First-principles data

anti-CdI2-type Ta2C
functional: WC
density of states within about 0.2 eV of the Fermi energy: 0.247 states/eV per atom

SrAl2O4 (P21), -1.5% biaxial strain in the (100) plane, other dimensions held
functional: TASK
calculated VBM–CBM gap: 7.02 eV
experimental value: unstrained SrAl2O4 (P21): band gap = 6.5 eV

Sc4RhZnGa2 (R-3m)
functional: r2SCAN meta-GGA
scandium 3d occupation number per atom: 1.9
centroid of the occupied Sc 3d PDOS (E_F = 0): -2.02 eV
rhodium 4d occupation number per atom: 8.4
centroid of the occupied Rh 4d PDOS (E_F = 0): -2.79 eV
zinc 3d occupation number per atom: 9.9
centroid of the occupied Zn 3d PDOS (E_F = 0): -7.47 eV

SrCaMo2O8 (I-4m2)
functional: r2SCAN meta-GGA
B_0: 72 GPa

O'-form P2O5, absolute temperature 600 K
functional: r²SCAN+rVV10
median heat-carrier speed in the most thermally conductive direction: 3.2 km s⁻¹
median lifetime of heat-carrying phonons along the direction of highest thermal conductivity: 1.2 ps

Cu3Li4KCl12 (Im-3, No. 204)
functional: r2SCAN meta-GGA
formation energy: -1.36 eV per atom

film of ScCu2Ga on AlGaN2(0001)
functional: r²SCAN with HSE06 band edges
remark: this method failed its lab check
Schottky barrier Φ_n: 1.52 eV
Schottky barrier Φ_p: 2.66 eV

CoYSrO4 (C2, No. 5)
functional: r²SCAN+U
volumetric mass density: 5.96 g/cm^3

NbSnS2Se2 (P-3m1)
functional: mBEEF
remark: doubtful: it includes the strain energy of another functional's geometry
formation energy: -0.55 eV per atom

Pd15Mg4Sc (P4/mmm, No. 123)
functional: r2SCAN meta-GGA
dip position in the reflection spectrum: 650 nm
reflectance at the dip: 53 %

GaRb3Se3 (C2/m, No. 12)
functional: r²SCAN+rVV10
electric field gradient (EFG) V_zz at gallium nuclei: 5.66 ×10²¹ V/m²
EFG asymmetry parameter η at the Ga site: 0.67
size of the Ga NMR quadrupolar coupling C_Q: 23.4 MHz
highest Ga NQR frequency: 12.5 MHz

Mo2NaK3O8 (C2/c, No. 15)
functional: r²SCAN+rVV10
formation energy: -2.29 eV per atom

β-V3S, dilute Mn impurity
functional: r2SCAN meta-GGA
remark: it replaces S; with a chemical potential of -2.64 eV for the replaced atom
heat of solution ΔH_sol from the pure element: 0.17 eV

half-Heusler PtTmSb, V_Sb defect
functional: r²SCAN with HSE06 band edges
E_ZPL (hole capture, initial charge -1): 0.35 eV
Franck-Condon shift d_FC for capture of a hole by a center of charge -1: 0.06 eV
luminescence peak if a centre of charge -1 captures a hole radiatively: 0.30 eV
luminescence band width at room temperature for capture of a hole by the defect with charge -1: 0.13 eV

In2Co (Fddd, No. 70), under uniaxial strain of +1.5% in the [001] direction
functional: HSE06 hybrid DFT
cell volume per atom: 18.1 Å^3/atom
experimental value: unstrained In2Co (Fddd): volume = 18.46 Å³/atom (diffraction)

C10H6CaN4O4 (I4_1/amd, No. 141)
functional: r²SCAN and r²SCAN+rVV10
highest LO frequency of the IR-active modes: 3193 cm^-1

Cs2Rb3Br5 (C2/m), Br vacancy, site 2d at 0 0.5 0.5
functional: DD-RSH-CAM
(+1/0) defect level above the top of the valence band: 6.37 eV
(+1/0) defect level below the bottom of the conduction band: 1.05 eV
(0/-1) defect level above the top of the valence band: 6.99 eV
(0/-1) defect level below the bottom of the conduction band: 0.43 eV

Ga2Ru (Fddd, No. 70), absolute temperature 300 K
functional: r2SCAN meta-GGA
percentage ratio of third-order to harmonic forces under classical thermal sampling: 14
percentage of the inverse lifetime of heat-carrying phonons due to four-phonon collisions: 7
percent of lattice heat conduction due to interband phonon tunneling: 3

Au4SrAs2 (P4_2/mnm, No. 136)
functional: r2SCAN meta-GGA
strontium 4d density of states at the Fermi energy per eV per strontium atom: 0.18
gold 5d density of states at the Fermi energy per eV per gold atom: 0.093
arsenic 4s density of states at the Fermi energy per eV per arsenic atom: 0.062
arsenic 4p density of states at the Fermi energy per eV per arsenic atom: 0.33

LuKS2 (R-3m, No. 166)
functional: r²SCAN + SOC
spin splitting of the valence band: 0.00 meV
linear-in-k valence-band spin-splitting parameter: 0.00 eV Å
SOC-induced conduction-band spin splitting: 0.00 meV
spin-splitting parameter α of the conduction band: 0.00 eV Å

Co2MnHf3 (P-3m1, No. 164)
functional: DFT (PBEsol)
density of states within about 0.4 eV of the Fermi energy: 0.705 states/eV per atom
spin polarization P close to the Fermi level: 15.28 %
largest atomic spin magnetic moment: 0.866 μ_B

Ca3Ir2Cu2Si4 (Immm)
functional: r2SCAN meta-GGA
single-crystal elastic constant C11: 211 GPa
single-crystal elastic constant C12: 74.1 GPa
single-crystal elastic constant C13: 66.5 GPa
single-crystal elastic constant C22: 168 GPa
single-crystal elastic constant C23: 56.4 GPa
single-crystal elastic constant C33: 200 GPa

GaAsO3 (R3m, No. 160)
functional: r2SCAN meta-GGA
cell volume per atom: 12.4 Å^3/atom

FeW3B3 (Cmcm, No. 63)
functional: r2SCAN meta-GGA
electric field gradient (EFG) V_zz at iron nuclei: -2.35 ×10²¹ V/m²
EFG asymmetry parameter η at the Fe site: 0.75